CsK₄Ag₃F₁₂ in Im3̄, no. 204 was studied in r2SCAN, where its V/N equals 19.0 Å³ per atom. Within r2SCAN+rVV10, Ni(NH₃)₂C₂O₄ in C2/c, no. 15 is found to have a V/N of 9.8 Å³ per atom. Experiment gives it a volume of 10.17 Å³/atom (293 K, diffraction). Within r2SCAN+D3(BJ), Pt₂ZnGe₂ in P3̄m1, no. 164 (P = 6 GPa) is found to have a V/N of 15.9 Å³ per atom. Within r2SCAN, ordered Hf₁.₅Ti₀.₅Rh in P4mm, no. 99 is found to have a V/N of 17.8 Å³ per atom.